Computed values

According to r2SCAN+rVV10, trigonal Sc2H2BrCl3 [P3m1] has an energy above the hull (EAH) of 3 meV per atom, a cohesive energy (E_coh) of 4.12 eV per atom and a D_calc of 3.33 g cm⁻³.
At the DFT-PBEsol level, SrAgO2 [P4/mmm] (+1.6% uniaxial strain along [001]) shows a lowest optical phonon frequency at Γ (imaginary shown as negative) of 91.05 cm-1.
According to r2SCAN+rVV10, monoclinic C2H3O7PU [P21/c] has a 2p orbital population per C atom (occupied states) of 2.5, an occupied C 2p band center relative to the valence band maximum of -4.47 eV, a 3p orbital population per P atom (occupied states) of 1.2, an occupied P 3p band center relative to the valence band maximum of -5.15 eV, a 2p orbital population per O atom (occupied states) of 4.6 and an occupied O 2p band center relative to the valence band maximum of -2.76 eV.
At the r2SCAN+U and HSE06 level, triclinic Ti2VO3(PO4) [P1] (remark: signs depend on the cell's orientation) shows a piezoelectric modulus e21 of 0.32 C m⁻², a piezoelectric modulus e22 of -0.08 C m⁻², a piezoelectric modulus e23 of 0.46 C m⁻², a piezoelectric modulus e24 of 0.21 C m⁻², a piezoelectric modulus e25 of -0.14 C m⁻² and a piezoelectric modulus e26 of -0.20 C m⁻².
According to DFT-r2SCAN, the monoclinic ZrSi2O6(110) surface [C2/c] has a surface energy per unit area of 0.96 J/m².
At the r2SCAN+U level, rhombohedral Mn2GaCr3O8 [R-3m] shows a net spin moment of 0.07 μB per atom.
At the DFT-r2SCAN level, orthorhombic Hf2AlSi3 [Amm2] shows a Si–Si nearest-neighbor distance of 2.46 Å, a nearest-neighbour bond length d(Al–Si) of 2.62 Å and a nearest-neighbour bond length d(Hf–Si) of 2.69 Å.
At the OFR2 level, cubic TiRuPtZn [F-43m] (remark: doubtful: it includes the strain energy of another functional's geometry) shows an enthalpy of formation of -0.68 eV per atom.
According to DFT-r2SCAN, monoclinic PdV2O6 [C2/c] has a Pugh's ratio B/G of 3.14, a longitudinal wave velocity of 4.57 km s⁻¹, a transverse elastic wave velocity vt of 2.16 km s⁻¹, a mean sound speed of 2.43 km s⁻¹, a θD of 301 K and a glass limit of κ_lat of 0.86 W m-1 K-1.
At the SevenNet-0 (machine-learned potential) level, monoclinic GaAl3N3As [Cm] (at 2 GPa) shows a lowest optical phonon frequency at Γ (imaginary shown as negative) of 93.20 cm-1.
According to DFT-r2SCAN, Zn2SiS4 [I-42m] has a mean net atomic charge of Zn from Bader analysis of 0.98 e, a mean net atomic charge of Si from Bader analysis of 2.70 e and a mean net atomic charge of S from Bader analysis of -1.16 e.
According to r2SCAN+rVV10, monoclinic Tl2Hg3Te4 [C2/c] has a calculated Eg^dir of 0.96 eV and a calculated band gap in the presence of spin-orbit coupling of 0.82 eV. Experiment gives it an optical gap of 0.9 eV (at an unstated temperature).
According to r2SCAN with HSE06 band edges, C on P's site in Be2Ge2AsP3 [C2] (site 2b at 0 0.78 0.5, in the growth that favours it most) has a ΔEf(q = 0) with the Fermi energy at the VBM of 2.48 eV and a ΔEf(q = -1) with the Fermi energy at the VBM of 2.52 eV.
At the r2SCAN+rVV10 level, monoclinic Tl3TcF7 [Cm] shows an enthalpy of formation of -2.23 eV per atom.
At the DFT-r2SCAN level, monoclinic La2Nb3Si4 [P21/c] shows a principal EFG component Vzz at the La site of 14.1 ×10²¹ V/m², an EFG asymmetry parameter η at the La site of 0.52, a magnitude of CQ(La) of 70.5 MHz and a highest pure quadrupole resonance frequency of lanthanum of 14.7 MHz.
At the r2SCAN + SOC level, tetragonal Nb2Mn5AlB2 [P4/mbm] shows a total spin magnetisation (μ₀M_spin) of 0.74 T.